First-principles data

monoclinic BaGd2Te3 (space group C2/m, monoclinic); HSE06; calculated electronic band gap: 0.0 eV
InS (space group I4/mmm); G0W0 with spin-orbit coupling; calculated electronic band gap: 0.7 eV [lab value: InS (orthorhombic, Pnnm): band gap 1.9 eV]
hexagonal La2O3 (space group P-3m1); r²SCAN0; calculated electronic band gap: 6.3 eV [lab value: band gap 6.0 eV (approximate)]
(110)-oriented tetragonal Nb2WCrC2 surface (space group P4mm, tetragonal), 6.7 Å thin film; HSE06; calculated electronic band gap: 0.0 eV
hexagonal Cr2CAs (space group P6_3/mmc, hexagonal); r²SCAN; calculated electronic band gap: 0.0 eV
orthorhombic Hf2CoN (space group Cmcm, orthorhombic), -2.4% strain along [010], no Poisson relaxation; r²SCAN; calculated electronic band gap: 0.0 eV
monoclinic Y2O3 (space group C2/m); GW (G₀W₀@r²SCAN); calculated electronic band gap: 6.2 eV [lab value: Y2O3 (Ia-3): band gap 5.6 eV (approximate)]
triclinic BaAu2(AsO4)2 (space group P-1, triclinic); HSE06; calculated electronic band gap: 2.5 eV
hexagonal ZrSeS (space group P6_3mc, hexagonal); r²SCAN+rVV10; calculated electronic band gap: 1.0 eV [lab value: ZrSeS (alloy, P-3m1): band gap 1.32 eV (optical absorption)]
monoclinic Ti4CO5 (space group C2/m, monoclinic); r²SCAN+U; calculated electronic band gap: 0.0 eV
orthorhombic Cs2AgVS4 (space group Fddd, orthorhombic), structure from r2SCAN with the rVV10 vdW correction; B3LYP; calculated electronic band gap: 2.8 eV
NbNi4Pt (space group F-43m); r²SCAN; calculated electronic band gap: 0.0 eV
Ta4FeRh, slab model of the (101) surface, roughly 8 angstroms thick; r²SCAN; calculated electronic band gap: 0.0 eV
monoclinic CsKH2S2 (space group Pm, monoclinic), -2% biaxial strain parallel to (100); evGW@r²SCAN; calculated electronic band gap: 6.4 eV
trigonal NaCaSbCl6 (space group P312, trigonal); HSE06; calculated electronic band gap: 4.2 eV
tetragonal Ir3Si (space group I4/mcm, tetragonal); r²SCAN; calculated electronic band gap: 0.0 eV
RbKLi2S2 (space group P4mm); r²SCAN; calculated electronic band gap: 3.5 eV
tetragonal Y2GeS (space group I4_1/amd, tetragonal); r²SCAN; calculated electronic band gap: 0.0 eV
rhombohedral CaGa2I6 (space group R3, rhombohedral); HSE06; calculated electronic band gap: 3.3 eV
beta-cristobalite silica (space group I-42d, tetragonal); GW (G₀W₀@r²SCAN); calculated electronic band gap: 9.1 eV [lab value: SiO2 (α-quartz, P3121): band gap 8.9 eV]
löllingite-type ruthenium diarsenide; DD-RSH-CAM with spin-orbit coupling; calculated electronic band gap: 0.8 eV [lab value: optical gap 0.8 eV (300 K, direct, approximate)]
orthorhombic Y2Rh2PbSi (space group Imma, orthorhombic); HSE06; calculated electronic band gap: 0.0 eV
trigonal NbPt2S3Se3 (space group P3m1, trigonal); HSE06+D3(BJ); calculated electronic band gap: 0.0 eV
3R-silver indium oxide; r²SCAN; calculated electronic band gap: 0.7 eV [lab value: band gap 1.92 eV (α, delafossite)]
tetragonal Ag5BiSeS3 (space group P4/mbm, tetragonal); r²SCAN+rVV10 (remark: without spin-orbit coupling); calculated electronic band gap: 0.0 eV
monoclinic Ca3In2Ge4 (space group C2/m, monoclinic); r²SCAN; calculated electronic band gap: 0.0 eV
Hf2Ti3Pt (space group R-3m); MS-B86bl; calculated electronic band gap: 0.0 eV
La2CuO4 (space group Cmce); HSE06; calculated electronic band gap: 3.3 eV
(10-10)-oriented hexagonal Ta2IrAl3 surface (space group P6_3/mmc, hexagonal), 4.4 Å thin film; HSE06; calculated electronic band gap: 0.0 eV
rhombohedral CeV3(BO3)4 (space group R32, rhombohedral); HSE06; calculated electronic band gap: 3.0 eV
rhombohedral WRu4NiAl2 (space group R-3m, rhombohedral); PBEsol; calculated electronic band gap: 0.0 eV
rhombohedral CoNpF6 (space group R-3m, rhombohedral); r²SCAN+U; calculated electronic band gap: 2.8 eV